crystal  space group  system  functional  remark  result  measured
Sr2CrOsO6  R-3  -  r²SCAN  -  mean atomic volume 11.9 Å3/atom  -
AlBP2  P-4m2  -0.75% (110) biaxial strain  LDA  without LO-TO splitting  maximum zone-center phonon frequency (no LO-TO splitting) 685 cm^-1  -
LuO4S5U4  I4/mmm  -  r²SCAN  -  crystallographic density D_x 8.89 g cm⁻³; cohesive energy 6.53 eV per atom; D(E_F) 0.32 per eV per atom  -
zincblende SeZn  -  -  r²SCAN  -  mean atomic volume 22.8 Å3/atom  volume = 22.55 Å³/atom (diffraction)
stumpflite (PtSb)  -  -  r²SCAN  -  ΔH_f -0.43 eV per atom  formation enthalpy = -105 kJ/mol (298.15 K, direct synthesis calorimetry)
F3LiPb  Pnma  -  r²SCAN+rVV10  -  mean atomic volume 11.8 Å3/atom  -
AsKSSe  Cm  -  rev-vdW-DF2  -  crystallographic density D_x 3.34 g cm⁻³  -
As4Os3Sb2  P21/c  -  HSE06  -  calculated minimum direct energy gap 1.45 eV  -
BrHgI  P-4m2  -  HSE06@PBE  -  calculated direct gap E_g,dir 1.767 eV  BrHgI (alloy, Cmc21): band gap = 2.7 eV (approximate absorption edge from UV-vis diffuse reflectance)
Al2N4ScY  P4mm  -  SevenNet-l3i5+D3(BJ) (machine-learned potential)  -  lowest optical-branch frequency at the BZ center (negative for an imaginary mode) -257.8 cm^-1  -
Ca5H8Mn2O12  P-1  -  r²SCAN+U+rVV10  -  crystallographic density D_x 2.88 g cm⁻³; E_hull (compound itself excluded from the hull) 42 meV atom⁻¹  -
MgS4Sc2 thiospinel  -  -  r²SCAN+D3  -  crystallographic density D_x 2.70 g cm⁻³; E_hull (compound itself excluded from the hull) -3 meV atom⁻¹  -
LiBO2  I-42d  gap: HSE06, wavelength: 589, thickness: 500  r²SCAN with independent particles and HSE06's gap  -  spread of the absorption onset energy E_onset between polarisations 0.15 eV; linear absorption coefficient at a wavelength of 589 nm 0.00 per μm; ion-clamped dielectric constant within the independent-particle approximation (IPA) 2.72; Abbe's number 105.7  -
TiOF  P4/mmm  -  anisotropic Eliashberg theory in PBEsol  -  T_c obtained by solving the anisotropic Eliashberg equations 18.2 K  -
CdF5Tl3  P4/nmm  -  HSE06  -  calculated electronic band gap 3.61 eV  -
GeC4F3  P2  -  r²SCAN+rVV10  -  crystallographic density D_x 3.19 g cm⁻³; E_hull (compound itself excluded from the hull) 41 meV atom⁻¹; cohesive energy 5.89 eV per atom; D(E_F) 0.00 per eV per atom  -